V$_6$Cu$_2$O$_{15}$ (space group P-1)
functional: r2SCAN
energy above hull (E$_{hull}$): 0.0 meV/atom
E$_{coh}$: 5.70 eV atom⁻¹
N(E$_F$): 0.16 per eV per atom
bare Sommerfeld coefficient: 8.5 mJ/(mol K²)
density: 4.20 g/cm3

Ni$_7$Co (space group Fm-3m)
functional: r2SCAN
constant-volume heat capacity at 50 K: 24.8 J/(mol K)
constant-volume heat capacity at 100 K: 97.6 J/(mol K)
constant-volume heat capacity at 200 K: 163.2 J/(mol K)
constant-volume heat capacity at 298 K: 182.4 J/(mol K)
constant-volume heat capacity at 600 K: 195.2 J/(mol K)
constant-volume heat capacity at 1000 K: 197.6 J/(mol K)

Zr3GaN (space group Cmcm)
functional: r2SCAN
energy above hull (E$_{hull}$): 0.0 meV/atom
E$_{coh}$: 6.13 eV atom⁻¹
N(E$_F$): 0.52 per eV per atom
bare Sommerfeld coefficient: 6.15 mJ/(mol K²)
density: 6.92 g/cm3

FeGe (space group Pm-3m)
functional: PBEsol+DMFT
γ$_{el}$: 1.152 mJ/(mol K²)
experiment: FeGe (P213): Sommerfeld coefficient 10.6 mJ/(mol K²) (at low temperatures, from the heat capacity, on single crystals)

NaKS (space group Pnma)
functional: r2SCAN
constant-volume heat capacity at 50 K: 23.1 J/(mol K)
constant-volume heat capacity at 100 K: 51.0 J/(mol K)
constant-volume heat capacity at 200 K: 67.2 J/(mol K)
constant-volume heat capacity at 298 K: 71.4 J/(mol K)
constant-volume heat capacity at 600 K: 73.8 J/(mol K)
constant-volume heat capacity at 1000 K: 74.4 J/(mol K)

Al$_3$Ag$_6$La$_2$ (space group P-62m)
functional: r2SCAN
energy above hull (E$_{hull}$): 96 meV/atom
E$_{coh}$: 3.51 eV atom⁻¹
N(E$_F$): 0.42 per eV per atom
bare Sommerfeld coefficient: 10.9 mJ/(mol K²)
density: 7.00 g/cm3

FeCo$_2$NiSe$_6$ (space group R3)
functional: r2SCAN
energy above hull (E$_{hull}$): 107 meV/atom
E$_{coh}$: 3.66 eV atom⁻¹
N(E$_F$): 0.51 per eV per atom
bare Sommerfeld coefficient: 12.1 mJ/(mol K²)
density: 6.88 g/cm3

NaAm5Se8 (space group I-4)
functional: r2SCAN+rVV10
energy above hull (E$_{hull}$): 25 meV/atom
E$_{coh}$: 4.37 eV atom⁻¹
N(E$_F$): 0.94 per eV per atom
bare Sommerfeld coefficient: 30.8 mJ/(mol K²)
density: 9.15 g/cm3
formation energy with SOC: -1.836 eV atom⁻¹

FeMn$_5$ (space group Cmmm)
functional: PBEsol+DMFT
γ$_{el}$: 44.322 mJ/(mol K²)

SnBa$_3$P$_3$ (space group Pnma)
functional: r2SCAN+rVV10
energy above hull (E$_{hull}$): 38 meV/atom
E$_{coh}$: 4.05 eV atom⁻¹
N(E$_F$): 0.07 per eV per atom
bare Sommerfeld coefficient: 1.19 mJ/(mol K²)
density: 4.71 g/cm3
formation energy with SOC: -1.078 eV atom⁻¹

IrMgF$_6$ (space group R-3)
functional: r2SCAN
vibrational entropy S$_{vib}$ at T = 50 K: 14.4 J/(mol K)
vibrational entropy S$_{vib}$ at T = 100 K: 48.8 J/(mol K)
vibrational entropy S$_{vib}$ at T = 200 K: 121.6 J/(mol K)
vibrational entropy S$_{vib}$ at T = 298 K: 181.6 J/(mol K)
vibrational entropy S$_{vib}$ at T = 600 K: 306.4 J/(mol K)
vibrational entropy S$_{vib}$ at T = 1000 K: 404.8 J/(mol K)

Pt$_6$MnMo (space group P4/mmm)
functional: r2SCAN
energy above hull (E$_{hull}$): 14 meV/atom
E$_{coh}$: 5.77 eV atom⁻¹
N(E$_F$): 0.54 per eV per atom
bare Sommerfeld coefficient: 10.16 mJ/(mol K²)
density: 18.09 g/cm3
formation energy with SOC: -0.386 eV atom⁻¹